DFT results

With r2SCAN+U, we obtain for Ga2V2O7 in C2/c (at 600 K) a lattice thermal conductivity of 2.1 W/(m K), an isotopically pure lattice thermal conductivity of 2.1 W/(m K), a lattice thermal conductivity at a crystallite size of 100 nm of 2.0 W/(m K), a phonon thermal diffusivity Dph of 0.67 mm²/s, a CV per unit volume of 3.18 MJ/(m³ K) and a Cv-weighted anharmonic phonon linewidth as % of frequency of 8.0. Calculations on Sr4CrMoO8 in C2/m (600 K) with r2SCAN+U yield a lattice thermal conductivity of 2.9 W/(m K), an isotopically pure lattice thermal conductivity of 2.9 W/(m K), a lattice thermal conductivity at a crystallite size of 100 nm of 2.4 W/(m K), a phonon thermal diffusivity Dph of 1.0 mm²/s, a CV per unit volume of 2.86 MJ/(m³ K) and a Cv-weighted anharmonic phonon linewidth as % of frequency of 5.4. With r²SCAN, we obtain for CuMg30AlO32 in P4/mmm (300 K) a lattice thermal conductivity of 21 W/(m K), an isotopically pure lattice thermal conductivity of 22 W/(m K), a lattice thermal conductivity at a crystallite size of 100 nm of 11 W/(m K), a phonon thermal diffusivity Dph of 6.4 mm²/s, a CV per unit volume of 3.30 MJ/(m³ K) and a Cv-weighted anharmonic phonon linewidth as % of frequency of 0.93. Calculations on CdGaSbTe in R3m (600 K) with r2SCAN+rVV10 yield a lattice thermal conductivity of 2.8 W/(m K), an isotopically pure lattice thermal conductivity of 2.9 W/(m K), a lattice thermal conductivity at a crystallite size of 100 nm of 2.0 W/(m K), a phonon thermal diffusivity Dph of 2.2 mm²/s, a CV per unit volume of 1.31 MJ/(m³ K) and a Cv-weighted anharmonic phonon linewidth as % of frequency of 3.2. Calculations on SrAlH5 in Pbcm (600 K) with r²SCAN yield a lattice thermal conductivity of 2.4 W/(m K), an isotopically pure lattice thermal conductivity of 2.4 W/(m K), a lattice thermal conductivity at a crystallite size of 100 nm of 2.1 W/(m K), a phonon thermal diffusivity Dph of 0.84 mm²/s, a CV per unit volume of 2.87 MJ/(m³ K) and a Cv-weighted anharmonic phonon linewidth as % of frequency of 7.0. With r²SCAN, we obtain for CaAg2P4O12 in P4/nbm (600 K) a phononic part of the thermal conductivity for heat flow along the crystallographic a axis of 1.2 W/(m K), a LTC along the b-axis of 1.2 W/(m K) and a κ_lat (c axis) of 1.1 W/(m K). With r²SCAN, we obtain for Zn2SnGeAs4 in I-4 (600 K) a phononic part of the thermal conductivity for heat flow along the crystallographic a axis of 7.0 W/(m K), a LTC along the b-axis of 7.0 W/(m K) and a κ_lat (c axis) of 7.4 W/(m K). Calculations on h-GaTe (300 K) with r2SCAN+rVV10 yield a lattice thermal conductivity of 12 W/(m K), an isotopically pure lattice thermal conductivity of 13 W/(m K), a lattice thermal conductivity at a crystallite size of 100 nm of 5.8 W/(m K), a phonon thermal diffusivity Dph of 9.5 mm²/s, a CV per unit volume of 1.30 MJ/(m³ K) and a Cv-weighted anharmonic phonon linewidth as % of frequency of 0.63. When GaTe (C2/m) is measured, the thermal conductivity is 8 W/(m K) (single crystal, 300 K, laser flash). With r²SCAN, we obtain for SrBi2O6 in P63/mcm (at 600 K) a lattice thermal conductivity of 2.8 W/(m K), an isotopically pure lattice thermal conductivity of 2.8 W/(m K), a lattice thermal conductivity at a crystallite size of 100 nm of 2.1 W/(m K), a phonon thermal diffusivity Dph of 1.2 mm²/s, a CV per unit volume of 2.40 MJ/(m³ K) and a Cv-weighted anharmonic phonon linewidth as % of frequency of 3.1. Calculations on LaAgSnSe3 in P21/m (300 K) with r2SCAN+rVV10 yield a phononic part of the thermal conductivity for heat flow along the crystallographic a axis of 0.67 W/(m K), a LTC along the b-axis of 1.0 W/(m K) and a κ_lat (c axis) of 0.78 W/(m K). With r²SCAN, we obtain for AlRhF6 in R-3 (at 300 K) a lattice thermal conductivity of 20 W/(m K), an isotopically pure lattice thermal conductivity of 20 W/(m K), a lattice thermal conductivity at a crystallite size of 100 nm of 12 W/(m K), a phonon thermal diffusivity Dph of 6.8 mm²/s, a CV per unit volume of 2.87 MJ/(m³ K) and a Cv-weighted anharmonic phonon linewidth as % of frequency of 1.2. With r²SCAN, we obtain for KYbSiS4 in P21 (at 300 K) a phononic part of the thermal conductivity for heat flow along the crystallographic a axis of 1.4 W/(m K), a LTC along the b-axis of 1.1 W/(m K) and a κ_lat (c axis) of 0.62 W/(m K). With r2SCAN+rVV10, we obtain for Y2SiCl2 in P-3m1 (300 K) a lattice thermal conductivity of 7.8 W/(m K), an isotopically pure lattice thermal conductivity of 8.0 W/(m K), a lattice thermal conductivity at a crystallite size of 100 nm of 5.4 W/(m K), a phonon thermal diffusivity Dph of 5.3 mm²/s, a CV per unit volume of 1.48 MJ/(m³ K) and a Cv-weighted anharmonic phonon linewidth as % of frequency of 0.95. Calculations on HgMoO4 in C2/c (600 K) with r²SCAN yield a phononic part of the thermal conductivity for heat flow along the crystallographic a axis of 2.3 W/(m K), a LTC along the b-axis of 0.93 W/(m K) and a κ_lat (c axis) of 1.9 W/(m K). With r²SCAN, we obtain for Sr2Sn3O8 in C2/m (600 K) a phononic part of the thermal conductivity for heat flow along the crystallographic a axis of 3.6 W/(m K), a LTC along the b-axis of 4.8 W/(m K) and a κ_lat (c axis) of 5.5 W/(m K). Calculations on Sr5Ca3Te8 in R-3m (at 300 K) with r2SCAN+rVV10 yield a lattice thermal conductivity of 5.8 W/(m K), an isotopically pure lattice thermal conductivity of 5.9 W/(m K), a lattice thermal conductivity at a crystallite size of 100 nm of 3.9 W/(m K), a phonon thermal diffusivity Dph of 5.0 mm²/s, a CV per unit volume of 1.15 MJ/(m³ K) and a Cv-weighted anharmonic phonon linewidth as % of frequency of 1.1. With r²SCAN, we obtain for Sr2PbZrO6 in P21/c (600 K) a phononic part of the thermal conductivity for heat flow along the crystallographic a axis of 2.2 W/(m K), a LTC along the b-axis of 2.1 W/(m K) and a κ_lat (c axis) of 2.2 W/(m K). With r²SCAN, we obtain for MgZnO2 in Pna21 (600 K) a lattice thermal conductivity of 11 W/(m K), an isotopically pure lattice thermal conductivity of 11 W/(m K), a lattice thermal conductivity at a crystallite size of 100 nm of 6.9 W/(m K), a phonon thermal diffusivity Dph of 3.4 mm²/s, a CV per unit volume of 3.26 MJ/(m³ K) and a Cv-weighted anharmonic phonon linewidth as % of frequency of 2.1. Calculations on Sr3CuFe2O8 in Pmm2 (at 300 K) with r2SCAN+U (remark: metallic, and in good metals electrons carry most of the heat; the lattice part leaves out scattering by electrons, so may be too high) yield a lattice thermal conductivity of 2.6 W/(m K), an isotopically pure lattice thermal conductivity of 2.6 W/(m K), a lattice thermal conductivity at a crystallite size of 100 nm of 2.4 W/(m K), a phonon thermal diffusivity Dph of 0.91 mm²/s, a CV per unit volume of 2.86 MJ/(m³ K) and a Cv-weighted anharmonic phonon linewidth as % of frequency of 6.8. Calculations on PaOBr3 in C2/m (300 K) with r2SCAN+rVV10 yield a lattice thermal conductivity of 1.2 W/(m K), an isotopically pure lattice thermal conductivity of 1.2 W/(m K), a lattice thermal conductivity at a crystallite size of 100 nm of 1.1 W/(m K), a phonon thermal diffusivity Dph of 0.91 mm²/s, a CV per unit volume of 1.33 MJ/(m³ K) and a Cv-weighted anharmonic phonon linewidth as % of frequency of 4.5. Calculations on LaCuO2 in P63/mmc (300 K) with r²SCAN yield a lattice thermal conductivity of 14 W/(m K), an isotopically pure lattice thermal conductivity of 14 W/(m K), a lattice thermal conductivity at a crystallite size of 100 nm of 6.1 W/(m K), a phonon thermal diffusivity Dph of 7.2 mm²/s, a CV per unit volume of 1.93 MJ/(m³ K) and a Cv-weighted anharmonic phonon linewidth as % of frequency of 2.6. Calculations on V8N in P42/mnm (300 K) with r²SCAN (remark: metallic, and in good metals electrons carry most of the heat; the lattice part leaves out scattering by electrons, so may be too high) yield a lattice thermal conductivity of 42 W/(m K), an isotopically pure lattice thermal conductivity of 42 W/(m K), a lattice thermal conductivity at a crystallite size of 100 nm of 24 W/(m K), a phonon thermal diffusivity Dph of 15 mm²/s, a CV per unit volume of 2.86 MJ/(m³ K) and a Cv-weighted anharmonic phonon linewidth as % of frequency of 0.26. Calculations on SrZrTeO6 in P312 (600 K) with r²SCAN yield a lattice thermal conductivity of 2.6 W/(m K), an isotopically pure lattice thermal conductivity of 2.6 W/(m K), a lattice thermal conductivity at a crystallite size of 100 nm of 2.2 W/(m K), a phonon thermal diffusivity Dph of 1.0 mm²/s, a CV per unit volume of 2.57 MJ/(m³ K) and a Cv-weighted anharmonic phonon linewidth as % of frequency of 3.2. With r2SCAN+U, we obtain for Zn2MnTa2O8 in C2/c (300 K) a lattice thermal conductivity of 4.1 W/(m K), an isotopically pure lattice thermal conductivity of 4.1 W/(m K), a lattice thermal conductivity at a crystallite size of 100 nm of 2.8 W/(m K), a phonon thermal diffusivity Dph of 1.5 mm²/s, a CV per unit volume of 2.78 MJ/(m³ K) and a Cv-weighted anharmonic phonon linewidth as % of frequency of 2.6. Calculations on orthorhombic epsilon-Ga2O3 (600 K) with r²SCAN yield a phononic part of the thermal conductivity for heat flow along the crystallographic a axis of 2.4 W/(m K), a LTC along the b-axis of 2.0 W/(m K) and a κ_lat (c axis) of 1.6 W/(m K). Calculations on Ho2O3 in Ia-3 (at 600 K) with r²SCAN yield a lattice thermal conductivity of 6.5 W/(m K), an isotopically pure lattice thermal conductivity of 6.5 W/(m K), a lattice thermal conductivity at a crystallite size of 100 nm of 4.1 W/(m K), a phonon thermal diffusivity Dph of 2.4 mm²/s, a CV per unit volume of 2.68 MJ/(m³ K) and a Cv-weighted anharmonic phonon linewidth as % of frequency of 2.9. Calculations on SrCaTeSe in R3m (300 K) with r2SCAN+rVV10 yield a lattice thermal conductivity of 5.6 W/(m K), an isotopically pure lattice thermal conductivity of 5.8 W/(m K), a lattice thermal conductivity at a crystallite size of 100 nm of 3.9 W/(m K), a phonon thermal diffusivity Dph of 4.3 mm²/s, a CV per unit volume of 1.29 MJ/(m³ K) and a Cv-weighted anharmonic phonon linewidth as % of frequency of 1.1. Calculations on AlTaO4 in C2/m (at 600 K) with r²SCAN yield a lattice thermal conductivity of 8.0 W/(m K), an isotopically pure lattice thermal conductivity of 8.0 W/(m K), a lattice thermal conductivity at a crystallite size of 100 nm of 5.0 W/(m K), a phonon thermal diffusivity Dph of 2.5 mm²/s, a CV per unit volume of 3.17 MJ/(m³ K) and a Cv-weighted anharmonic phonon linewidth as % of frequency of 3.2. With r2SCAN+rVV10, we obtain for BaSrCa2Te4 in P2/m (at 300 K) a phononic part of the thermal conductivity for heat flow along the crystallographic a axis of 4.7 W/(m K), a LTC along the b-axis of 4.9 W/(m K) and a κ_lat (c axis) of 4.9 W/(m K). With r²SCAN, we obtain for Al2Si2O7 in C2/c (at 300 K) a lattice thermal conductivity of 22 W/(m K), an isotopically pure lattice thermal conductivity of 22 W/(m K), a lattice thermal conductivity at a crystallite size of 100 nm of 10 W/(m K), a phonon thermal diffusivity Dph of 9.0 mm²/s, a CV per unit volume of 2.39 MJ/(m³ K) and a Cv-weighted anharmonic phonon linewidth as % of frequency of 0.75. With r²SCAN, we obtain for Sr3BN3 in P4/mmm (600 K) a lattice thermal conductivity of 2.2 W/(m K), an isotopically pure lattice thermal conductivity of 2.2 W/(m K), a lattice thermal conductivity at a crystallite size of 100 nm of 2.0 W/(m K), a phonon thermal diffusivity Dph of 1.0 mm²/s, a CV per unit volume of 2.16 MJ/(m³ K) and a Cv-weighted anharmonic phonon linewidth as % of frequency of 6.7. With r2SCAN+rVV10, we obtain for In3AsSe3 in Cm (at 600 K) a phononic part of the thermal conductivity for heat flow along the crystallographic a axis of 0.85 W/(m K), a LTC along the b-axis of 1.3 W/(m K) and a κ_lat (c axis) of 0.77 W/(m K).